DFT results

## Li5GeN3 [Pmmn, no. 59]
r2SCAN+rVV10 results
atomic volume: 9 Å^3/atom

## SbSe2 [P-3m1]
PBEsol with the coupling to phonons results
Sommerfeld coefficient: 9.93 mJ/(mol K²)

## MgTeO4 [Cmmm, no. 65]
r2SCAN+rVV10 results
calculated minimum direct band gap: 1.65 eV

## alpha-Ta2C [P-3m1], at 3 GPa
GGA-PBEsol results
electron-phonon resistivity at 300 K: 14 uOhm cm
expt.: Ta2C (P-3m1) at ambient pressure: resistivity = 49 μΩ cm (293 K)

## Ta2RhB2 [P4/mnc]
GGA-PBE results
density: 13.50 g cm⁻³
energy above the lowest-energy combination of other phases: 70 meV per atom
cohesive energy: 7.57 eV/atom
total density of states (TDOS) at E_F: 0.54 per eV per atom

## Lu2InGaO6 [P-6m2, no. 187]
r²SCAN results
hole effective mass (harmonic mean over directions): 1.150 mₑ

## ScGaAl2N4 [P4mm], +2% uniaxial strain along [001], other dimensions held
GGA-PBEsol results
elastic strain energy: 3.951 meV per atom
uniaxial stress σ (positive in tension): 6.788 GPa

## Ca3SnF4 [P4/mmm]
r2SCAN+rVV10, from the optical spectrum results
plasma frequency of the Drude term: 4.05 eV

## Na2CuAs [Cmcm, no. 63]
Boltzmann equation in PBEsol results
mean phonon contribution to the thermal conductivity κ_ph (300 K, PBEsol): 1.94 W/m-K

## La2Cd3Sn [P3m1, no. 156]
GGA-PBEsol results
formation energy from the elements: -0.5 eV/atom

## wurtzite beryllium oxide [P6_3mc, no. 186], at p = 6 GPa
GGA-PBEsol results
compression modulus: 239 GPa
expt.: BeO (P63mc) at ambient pressure: bulk modulus = 212 GPa

## β-lead(II) oxide, two-dimensional crystal, 2L
r2SCAN+rVV10 results
energy of cleavage: 0.4 J/m2

## BeZnS2 [P-4m2, no. 115], -3.6% strain applied along the [001] axis
GGA-PBEsol results
effective mass of electrons: 0.55 mₑ

## Ba2CuO2Cl [R-3m, no. 166], +1.5% strain applied along the [0001] axis
PET-MAD-S 1.6 (machine-learned potential) results
atomic volume: 25 Å^3/atom
expt.: unstrained Ba2CuO2Cl (R-3m): volume = 24.99 Å³/atom (diffraction)

## Cs2AgBiBr6 (cesium silver bismuth bromide) [I4/m, no. 87]
r2SCAN+rVV10 results
formation energy from the elements: -1.3 eV/atom

## NiFe [Pm-3m, no. 221]
GGA-PBE results
remark: doubtful: the cell is unstable against strain in DFT
elastic stiffness constant C11: 119.7 GPa
elastic stiffness constant C12: 203.5 GPa
elastic stiffness constant C44: 81.63 GPa

## LaHgO2F [Pnma, no. 62]
r²SCAN results
density: 7.00 g cm⁻³
energy above the lowest-energy combination of other phases: 105 meV per atom
cohesive energy: 4.74 eV/atom

## SnGeSe2 [Pmc2_1, no. 26]
DD-RSH-CAM with spin-orbit coupling results
calculated energy gap: 1.0 eV

## FeSe (iron(II) selenide) [P6_3/mmc, no. 194], (11-20) face, 3.7 Å thick layer
r²SCAN results
density of electronic states g(E) within roughly 0.4 eV on either side of the Fermi level: 0.864 states/eV per atom
spin polarization near the Fermi level: -12.76 %
maximum local spin moment: 3.026 Bohr magnetons

## Ta4Nb2Si3 [I4/mcm, no. 140]
GGA-PBE results
density: 11.25 g cm⁻³
energy above the lowest-energy combination of other phases: 12 meV per atom
cohesive energy: 7.26 eV/atom
total density of states (TDOS) at E_F: 0.56 per eV per atom

## PmTaO4 [C2/c, no. 15]
HSE results
remark: 4f levels left out
calculated minimum direct band gap: 5.89 eV

## Mg2ZnI6 [P-31m, no. 162]
r2SCAN+rVV10 results
density: 4.81 g cm⁻³
energy above the lowest-energy combination of other phases: 39 meV per atom
cohesive energy: 2.54 eV/atom

## Cs2Mn2Si2O7 [R-3m, no. 166]
the learned potential PET-OMATPES, at its own relaxed structure and not DFT's results
MLIP-relaxed volume: 20.03 Å^3/atom
MLIP formation energy (MLIP-relaxed structures): -2.402 eV/atom
machine-learned force field energy above the hull of competing phases at MLFF-optimised geometries: 67 meV per atom

## SD-Li2PNO2, +1% (010) biaxial strain
GGA-PBEsol results
static dielectric constant ε_0: 7

## NaLi2VO4 [Pmn2_1, no. 31]
GGA-PBE results
net magnetic moment μ: 0.0 μ_B/atom

## Pd2GaSn [Pmn2_1, no. 31]
r²SCAN results
formation energy from the elements: -0.5 eV/atom

## D023 zirconium trialuminide [I4/mmm, no. 139]
the RPA on formation and cohesion (on PBEsol's orbitals) results
cohesive energy in the random-phase approximation: 4.42 eV/atom

## anti-CdCl2-type Cs2O [R-3m], at 4.5 GPa
PET-OMAD-S (machine-learned potential) results
atomic volume: 26 Å^3/atom
expt.: Cs2O (R-3m) at ambient pressure: volume = 33.10 Å³/atom (diffraction)

## (010) SnGeO4 surface [P2_1/c, no. 14], 4.7 Å thick layer
GGA-PBE results
specific surface energy: 0.8 J/m2

## NiTe (nickel(II) telluride) [R-3m, no. 166]
r2SCAN+rVV10, from the Fermi surface results
average unscreened plasma frequency: 5.48 eV

## Ga2B3P5O20 [C2, no. 5], gap: HSE06, wavelength: 589, thickness: 500
r2SCAN with independent particles and HSE06's gap, at long wavelengths results
independent-particle refractive index in the long-wavelength limit: 1.56
static birefringence Δn (IPA): 0.011

## MgMoN2 [P63/mmc], at 12 GPa
GGA-PBEsol results
calculated energy gap: 0.8 eV